The first ionization energy of Co is 760 kJ/mol.

The first ionization energy of Ni is 737 kJ/mol.

The first ionization energy of the Cu atom is 745 kJ/mol.

The first ionization energy of the Zn atom is 906 kJ/mol.

The first ionization energy of Ga is 579 kJ/mol.

For Ge, the first ionization energy is 762 kJ/mol.

In the gas phase, As has a first ionization energy of 944 kJ/mol as a free atom.

The first ionization energy of Se is 941 kJ/mol.

Tables give the first ionization energy of Br as 1140 kJ/mol.

The first ionization energy of Kr is 1351 kJ/mol.